Calculated properties

PET-OMAD-S (machine-learned potential) run on C₄HfSi₂Zr in P3m1, +3% biaxial strain in the (0001) plane finished: volume = 14 Å3/atom
MACE-MPA-0 (machine-learned potential) run on Pt5Zn in Cmmm finished: volume = 15 Å3/atom
DFT (PBEsol) run on calcium vanadium oxide (Ca₂VO₃) in Immm finished: volume = 12 Å3/atom
DFT (r2SCAN) run on Br₄K₂O₂Os in I4/mmm finished: volume = 27 Å3/atom
DFT (r2SCAN) run on SrCuSn₃ intermetallic in Cmcm finished: volume = 26 Å3/atom
DFT (r2SCAN) run on Sr₂Cu₂ZnAl intermetallic in Ibam finished: volume = 24 Å3/atom
DFT (r2SCAN) run on Ta6W5Ga in Immm finished: volume = 17 Å3/atom
DFT-LDA run on Rh2CdLi3 in Cmmm finished: volume = 14 Å3/atom
DFT (PBEsol) run on yttrium bismuth chloride (YBiCl₆) in R3 finished: volume = 33 Å3/atom
SevenNet-l3i5 (machine-learned potential) run on VMo2Si2C5 in P3m1 finished: volume = 12 Å3/atom
r2SCAN+rVV10 run on RhSbTe₄ in P2/m finished: volume = 27 Å3/atom
DFT (r2SCAN) run on MgHfRh₂ intermetallic in P4/mmm finished: volume = 16 Å3/atom
r2SCAN+rVV10 run on Ca2Zn2Sb3 in C2/m finished: volume = 26 Å3/atom
DFT (PBEsol) run on Mg2CdZnS4 in Cm finished: volume = 22 Å3/atom
DFT (PBEsol) run on magnesium chromium bromide (MgCrBr₆) in R3̄ finished: volume = 25 Å3/atom
DFT (r2SCAN) run on lanthanum nickel silicide (LaNiSi) in P2₁/c finished: volume = 20 Å3/atom
DFT (r2SCAN) run on lanthanum cobalt gold carbide (La₂CoAuC) in P4/mmm finished: volume = 21 Å3/atom
r2SCAN+rVV10 run on sodium calcium rhodium chloride (NaCaRhCl₆) in P3̄1c finished: volume = 24 Å3/atom
DFT (r2SCAN) run on K₂Li₄PSb in Pmm2 finished: volume = 25 Å3/atom
rev-vdW-DF2 run on tantalum sulfide (TaS₂) in R3̄m finished: volume = 19 Å3/atom; vs expt.: TaS2 (Fmm2): volume = 35.06 Å³/atom (diffraction)
DFT (r2SCAN) run on W₅Mo₄ intermetallic in I4/mmm finished: volume = 16 Å3/atom
r2SCAN+rVV10 run on Rb5Sb2Br2 in Cmce finished: volume = 41 Å3/atom
DFT (r2SCAN) run on TiVSi4 in Amm2 finished: volume = 13 Å3/atom
r2SCAN+U run on gadolinium cobalt oxide (GdCo₃O₆) in C2/m finished: volume = 11 Å3/atom
DFT (r2SCAN) run on Ba₂ZnBi₂ intermetallic in Ibam, -2.4% uniaxial strain along [010] finished: volume = 37 Å3/atom; vs expt.: unstrained Ba2ZnBi2 (Ibam): volume = 36.96 Å³/atom (200 K, diffraction)
DFT-LDA run on HRhSe₂ in Pmn2₁ finished: volume = 17 Å3/atom
DFT (r2SCAN) run on barium copper ruthenium oxide (BaCuRu₅O₁₁) in P6₃mc finished: volume = 11 Å3/atom
DFT (r2SCAN) run on ScCrFe intermetallic in C2/m finished: volume = 16 Å3/atom
optB86b-vdW run on D024 HfPd3 in P63/mmc finished: volume = 16 Å3/atom; vs expt.: volume = 15.57 Å³/atom (diffraction)
r2SCAN+rVV10 run on Cs₂Au₃ intermetallic in Immm finished: volume = 35 Å3/atom
DFT (r2SCAN) run on hafnium titanium oxide (Hf₃TiO₈) in I4̄2m finished: volume = 11 Å3/atom
MACE-MPA-0 (machine-learned potential) run on Ir₂CoAl₃ intermetallic in P4/mmm finished: volume = 13 Å3/atom